Simulation summary

r²SCAN gives LaCN2Br in #11 (with the lattice vectors of LaCN2Cl) a calculated direct band gap of 3.997 eV.
DD-r2SCANH gives RbNa2VO4 in I-42m (on the lattice of KNa2VO4) a calculated direct band gap of 7.631 eV.
SOGGA11-X predicts that MgBePbGeAs4 in #5 (remark: doubtful) has a calculated direct band gap of 2.295 eV.
EV93 gives CdS in #186 a calculated direct band gap of 1.903 eV. Measurements on CdS (sphalerite, F-43m) find a band gap of 2.4 eV.
HSEsol gives Mg2SeTe in #160 a calculated direct band gap of 2.477 eV.
PBEsol gives Sc2H2IBr3 in #156 a calculated direct band gap of 2.259 eV.
PBE0 gives Rb2Ba2BiSb in #115 (with the lattice vectors of K2Ba2BiSb) a calculated direct band gap of 2.012 eV.
HSE06 predicts that HfPtSi in #216 (under 10 GPa pressure) has a calculated direct band gap of 2.791 eV.
HISS gives Ga3AlBP5 in Imm2 a calculated direct band gap of 1.788 eV.
LDA gives B2Al2NP3 in #5 a calculated direct band gap of 0.162 eV.
HSE06 predicts that Sc5AgS8 in #216 has a calculated direct band gap of 2.410 eV.
LDA predicts that C3I3N3 in #167 (under 1.5 GPa pressure) has a calculated direct band gap of 1.666 eV.
evGW@r2SCAN gives LiCuBi2Se4 in #10 a calculated direct band gap of 1.017 eV.
HSE06 predicts that Li2CdSiSe2Te2 in #42 has a calculated direct band gap of 1.817 eV and a harmonic mean of the directional hole effective masses of 0.671 m_0.
DD-r2SCANH predicts that Bi4O7 in #2 (ε_biax = -1.5% in the (100) plane) has a calculated direct band gap of 2.726 eV. Experiment gives unstrained Bi4O7 (P-1) a band gap of 1.82 eV (powder, UV-vis diffuse reflectance).
HSE06+D3(BJ) gives W3MoS2Se4Te2 in #156 (remark: doubtful) a calculated direct band gap of 0.456 eV.
HSE06 gives SbI3 in #162 a calculated direct band gap of 2.339 eV. Measurements on SbI3 (R-3) find a band gap of 2.2 eV.
r²SCAN gives C6H6N4O2 in P-1 (-1.5% biaxial strain in the (001) plane) a calculated direct band gap of 2.773 eV.
r2SCAN+SOC gives CsRbLiInH6 in #156 a calculated direct band gap of 2.211 eV.
r²SCAN gives rhodochrosite (MnCO3) in #167 (uniaxial [0001] strain of -2%) a calculated direct band gap of 3.378 eV.
PBEsol gives a (110) thin film of SrCaMgP2 (≈8-Å-thick layer, indices in the ordered crystal's lattice basis) a calculated direct band gap of 0.931 eV.
PBEsol predicts that Ge3SeTe2 in #59 (uniaxial [100] strain of +2.4%) has a calculated direct band gap of 0.471 eV.
HSE06 predicts that Na4AuI2Cl in P2/m has a calculated direct band gap of 3.067 eV.
PBEsol gives NaBa2AgBr6 in R3 (at 0.5 GPa) a calculated direct band gap of 2.926 eV.